First-principles data

The (111) surface of Mg1 Pt2 Sb1 [Fm$\bar{3}$m, No. 225] (alternative termination) was studied in DFT-r2SCAN (remark: perhaps lowered by a distortion), where its surface energy γ equals 0.74 J/m2. Within r²SCAN+U+rVV10, Br1 Cl2 Ni1 Tl1 [I4/mcm, No. 140] is found to have an enthalpy of formation of -0.95 eV/atom. Br2 Mo1 O2 [Cc, No. 9] was studied in vdW-DF3-opt2, where its energy cost of exfoliation per unit area (ΔE$_{exf}$) equals 14.1 meV/Å^2. Ce1 Ge1 N1 Ni1 [P4/nmm, No. 129] was studied in the Hubbard-I limit (on PBEsol, with multiplets scaled to measurement), where its f-ion oxidation state (Hubbard-I) equals 3 and its VB → f electron transfer energy in the Hubbard-I limit equals 4.5 eV. Within the Bethe-Salpeter equation (on r²SCAN's bands), 3R-AgScO$_2$ is found to have a BSE binding energy of the lowest singlet exciton of 0.316 eV, an energy of the first bright exciton relative to the lowest singlet exciton of 0.000 meV, a total oscillator strength of the lowest bright exciton of 9.01 per nm³, an oscillator strength f of the lowest-energy bright exciton, maximized over light polarization of 13.5 per nm³ and an exciton singlet–triplet splitting of 71.2 meV. Cs1 O7 P2 V1 [P2$_1$/c, No. 14] was studied in r²SCAN+U, where its bulk modulus B equals 63 GPa. Ni3 O8 Sr2 [R$\bar{3}$m, No. 166] was studied in r²SCAN+rVV10, where its enthalpy of formation equals -1.62 eV/atom. Within r²SCAN+rVV10, As2 Si1 Tl2 [Ibam, No. 72] is found to have a ρ$_{calc}$ of 7.25 g/cm^3, a cohesive energy of the solid of 3.14 eV/atom and a total DOS at the Fermi energy of 0.164 per eV per atom. Ba4Ti3SnO12 [Cm] was studied in DFT-HSE06, where its theoretical energy gap equals 3.87 eV. Mg2 Si2 Y1 [P4/mmm, No. 123] was studied in DFT-r2SCAN, where its bulk modulus B equals 74 GPa. Within DFT-r2SCAN, Ba2 Cu3 La1 O7 [Pmmm, No. 47] is found to have a ρ$_{calc}$ of 6.65 g/cm^3, an E$_{compound}$ − E$_{competing}$ phases of 5 meV/atom, a cohesive energy of the solid of 5.07 eV/atom and a total DOS at the Fermi energy of 0.23 per eV per atom. Within DFT-HSE06, Cd2 In1 Lu1 S4 [P$\bar{3}$m1, No. 164] is found to have an enthalpy of formation of -1.11 eV/atom. K1 O10 P3 Th1 [P2$_1$2$_1$2$_1$, No. 19] was studied in DFT-r2SCAN, where its ρ$_{calc}$ equals 4.10 g/cm^3, its E$_{compound}$ − E$_{competing}$ phases equals -7 meV/atom and its cohesive energy of the solid equals 5.85 eV/atom. Er1 O3 Sc1 [Pnma, No. 62] was studied in DFT-HSE06 (remark: 4f levels left out), where its theoretical energy gap equals 6.39 eV. Within DFT-r2SCAN, Ge2 La1 Rh3 [Imma, No. 74] is found to have a ρ$_{calc}$ of 9.43 g/cm^3, an E$_{compound}$ − E$_{competing}$ phases of -49 meV/atom, a cohesive energy of the solid of 5.58 eV/atom and a total DOS at the Fermi energy of 0.16 per eV per atom. Within HSE06+D3, Bi1 Fr1 Lu2 Se6 [Cm, No. 8] is found to have an enthalpy of formation of -1.35 eV/atom. Measurements on AlN (P63mc) at ambient pressure find a = 3.11, c = 4.982 Å (fully relaxed) and a density of 3.3 g/cm³ (ceramic, 99% purity). Within DFT-PBEsol, wurtzite AlN [P6$_3$mc, No. 186] (under 4 GPa pressure) is found to have a cell length a of 3.094 Å, a lattice parameter c of 4.946 Å, a ρ$_{calc}$ of 3.319 g/cm^3, a mean nearest-neighbour (NN) spacing of 1.879 Å, a shortest N–neighbor distance in the first coordination shell of 1.879 Å and a largest N–ligand distance in the first coordination shell of 1.891 Å. Within DFT-PBEsol, CuRh [P-3m1] (on the lattice of RuRh) is found to have a frequency of the lowest Γ-point optical mode (negative values denote imaginary frequencies) of 75.69 cm-1, a phonon-induced electrical resistivity parallel to the basal plane at 300 K of 12.41 uOhm cm, a phonon-limited resistivity along the c axis at 300 K of 14.34 uOhm cm, an electron-phonon mass enhancement parameter λ of 0.319 and a mean free path of electrons at 300 K of 6.066 nm. Au4 Hg2 Mg1 Pr2 [R$\bar{3}$m, No. 166] was studied in DFT-PBEsol, where its enthalpy of formation equals -0.61 eV/atom. Within r²SCAN+D4, Bi1 Br1 Cl2 [Immm, No. 71] is found to have a lowest hole effective mass in any crystal direction of 0.13 mₑ, a highest hole effective mass in any crystal direction of 6.53 mₑ, a separation ΔE between the top valence band and the next lower band at the hole band edge of 0.68 eV and an average in-plane hole effective mass of 0.25 mₑ. IrMoO4 [P21] was studied in DFT-r2SCAN, where its maximum local magnetic moment equals 0.43 μB, its saturation magnetic polarisation J$_s$ equals 0.00 T and its energetic preference for ferromagnetism over the lowest-lying alternative ordering equals -27 meV per magnetic atom. Bi2 Po1 S4 Ti2 [P$\bar{6}$m2, No. 187] was studied in r²SCAN+D4, where its hyperbolic bandwidth equals 0.98 eV, its CIE 1976 a,b chroma equals 5, its CIELAB lightness equals 74, its CIE a* equals 5, its b* (yellowness/blueness) equals 0.00 and its lowest of the three principal plasma energies equals 0.44 eV. Cl1 Nb1 O2 [Pnma, No. 62] was studied in r²SCAN+rVV10, where its shear modulus of elasticity equals 25 GPa and its elastic modulus equals 61 GPa. Fe1 Nb1 Sb1 [F$\bar{4}$3m, No. 216] (under 3 GPa pressure) was studied in DFT-PBEsol (remark: without LO-TO splitting), where its highest optical phonon frequency at Γ equals 279 cm-1.